Simulation summary

- intermetallic IrCo5Ni (Cmcm, no. 63): PBEsol+DMFT γ_el 69.951 mJ/(mol K²)
- Pd8Cu2S (palladium copper sulfide) (Immm, no. 71): DFT-r2SCAN energy above the convex hull 64 meV per atom, cohesion energy 4.04 eV atom⁻¹, electronic density of states at the Fermi level N(E_F) 0.63 per eV per atom, unrenormalised electronic heat capacity coefficient 16.5 mJ/(mol K²), crystal density 10.45 g/cc
- C70H30 glass (ρ = 2.146 g/cm³): r²SCAN+rVV10 (remark: a learned potential made the glass) vibrational entropy at 300 K 0.572 k_B per atom, zero point energy E_ZP 212 meV per atom
- HfTi2Ni2Pd2As4 (Pm, no. 6): DFT-r2SCAN energy above the convex hull 16 meV per atom, cohesion energy 4.84 eV atom⁻¹, electronic density of states at the Fermi level N(E_F) 0.16 per eV per atom, unrenormalised electronic heat capacity coefficient 4.3 mJ/(mol K²), crystal density 8.57 g/cc, SOC-corrected formation energy -0.775 eV atom⁻¹
- (101)-oriented intermetallic RhCo surface (P4/mmm, no. 123), 10.5 Å thick layer: PBEsol+DMFT γ_el 32.84 mJ/(mol K²)
- Hf2VS6 (hafnium vanadium sulfide) (R-3, no. 148), free-standing 2D crystal, 2 layers thick: PBEsol+DMFT γ_el 56.547 mJ/(mol K²)
- URhGe2 (uranium rhodium germanide) (Immm, no. 71): DFT-r2SCAN energy above the convex hull 0.0 meV per atom, cohesion energy 5.31 eV atom⁻¹, electronic density of states at the Fermi level N(E_F) 0.65 per eV per atom, unrenormalised electronic heat capacity coefficient 6.12 mJ/(mol K²), crystal density 10.52 g/cc, SOC-corrected formation energy -0.641 eV atom⁻¹
- intermetallic TaNi2 (Fd-3m, no. 227): PBEsol+DMFT γ_el 11.934 mJ/(mol K²)
- Bi5CuS8 (C2): DFT-r2SCAN heat capacity C_v at 50 K 137 J/(mol K), heat capacity C_v at 100 K 237 J/(mol K), heat capacity C_v at 200 K 311 J/(mol K), heat capacity C_v at 298 K 330 J/(mol K), heat capacity C_v at 600 K 344 J/(mol K), heat capacity C_v at 1000 K 347 J/(mol K)
- ZrRuCoGe (zirconium ruthenium cobalt germanide) (F-43m, no. 216): PBEsol+DMFT γ_el 23.528 mJ/(mol K²)
- ZnMoO4 (P2/c): a learned potential, harmonic, on a structure that the potential relaxed and DFT didn't upper-to-lower edge frequency ratio of the lowest phonon band gap (machine-learning potential, 1 if no gap) 1.03, zero-point energy from a machine-learned potential 71.5 meV per atom, MLIP vibrational entropy S_vib at 298 K 112.8 J/(mol K) [experiment: ZnMoO4 (P-1): standard entropy 133.72 J/(mol K)]
- intermetallic Ca2YMg (P4mm, no. 99): DFT-r2SCAN energy above the convex hull 54 meV per atom, cohesion energy 2.50 eV atom⁻¹, electronic density of states at the Fermi level N(E_F) 0.88 per eV per atom, unrenormalised electronic heat capacity coefficient 8.32 mJ/(mol K²), crystal density 2.30 g/cc
- intermetallic Co7Ga (I4/mmm, no. 139): PBEsol+DMFT γ_el 77.424 mJ/(mol K²)
- Sr2Pd3AuSn4 (P-4m2): DFT-r2SCAN energy above the convex hull 13 meV per atom, cohesion energy 3.94 eV atom⁻¹, electronic density of states at the Fermi level N(E_F) 0.43 per eV per atom, unrenormalised electronic heat capacity coefficient 10.0 mJ/(mol K²), crystal density 8.19 g/cc, SOC-corrected formation energy -0.705 eV atom⁻¹
- CrNi15Ge4 (P4/mmm): DFT-r2SCAN energy above the convex hull 11 meV per atom, cohesion energy 4.62 eV atom⁻¹, electronic density of states at the Fermi level N(E_F) 0.58 per eV per atom, unrenormalised electronic heat capacity coefficient 27.2 mJ/(mol K²), crystal density 9.23 g/cc
- V23C6 (vanadium carbide) (Fm-3m, no. 225): DFT-r2SCAN heat capacity C_v at 50 K 58 J/(mol K), heat capacity C_v at 100 K 244 J/(mol K), heat capacity C_v at 200 K 487 J/(mol K), heat capacity C_v at 298 K 592 J/(mol K), heat capacity C_v at 600 K 684 J/(mol K), heat capacity C_v at 1000 K 710 J/(mol K)
- Ti2GeAsTe2 (P-4m2, no. 115): PBEsol+DMFT γ_el 6.588 mJ/(mol K²)
- Sm2US5 (Pnma): DFT-r2SCAN heat capacity C_v at 50 K 54.4 J/(mol K), heat capacity C_v at 100 K 118.4 J/(mol K), heat capacity C_v at 200 K 170.4 J/(mol K), heat capacity C_v at 298 K 185.6 J/(mol K), heat capacity C_v at 600 K 196.0 J/(mol K), heat capacity C_v at 1000 K 198.4 J/(mol K)
- Ti2SiN (P63/mmc, no. 194): PBEsol+DMFT γ_el 3.816 mJ/(mol K²)
- Cr2AlC (chromium aluminum carbide) (R-3m, no. 166): DFT-r2SCAN energy above the convex hull 55 meV per atom, cohesion energy 4.62 eV atom⁻¹, electronic density of states at the Fermi level N(E_F) 0.33 per eV per atom, unrenormalised electronic heat capacity coefficient 3.12 mJ/(mol K²), crystal density 5.00 g/cc [experiment: Cr2AlC (P63/mmc): Sommerfeld coefficient 17.16 mJ/(mol K²) (on a polycrystal), density 5.17 g/cm³ (polycrystal, dense hot-pressed sample)]
- intermetallic Zr5Ga6 (Cmmm, no. 65): DFT-r2SCAN energy above the convex hull 22 meV per atom, cohesion energy 4.82 eV atom⁻¹, electronic density of states at the Fermi level N(E_F) 0.51 per eV per atom, unrenormalised electronic heat capacity coefficient 13.2 mJ/(mol K²), crystal density 6.99 g/cc
- Pb2La4I3 (lead lanthanum iodide) (P-3m1, no. 164): r²SCAN+rVV10 energy above the convex hull 14 meV per atom, cohesion energy 4.31 eV atom⁻¹, electronic density of states at the Fermi level N(E_F) 0.28 per eV per atom, unrenormalised electronic heat capacity coefficient 6.03 mJ/(mol K²), crystal density 6.51 g/cc, SOC-corrected formation energy -1.272 eV atom⁻¹
- Al2BiP (aluminum bismuth phosphide) (I-42d, no. 122): r²SCAN+rVV10 vibrational entropy at 50 K 16.0 J/(mol K), vibrational entropy at 100 K 40.0 J/(mol K), vibrational entropy at 200 K 83.2 J/(mol K), vibrational entropy at 298 K 116.0 J/(mol K), vibrational entropy at 600 K 181.2 J/(mol K), vibrational entropy at 1000 K 230.8 J/(mol K)
- intermetallic ZrTi7Au2Ag2 (I4mm, no. 107), +1.5% (001) biaxial strain: PBEsol+DMFT γ_el 14.40 mJ/(mol K²)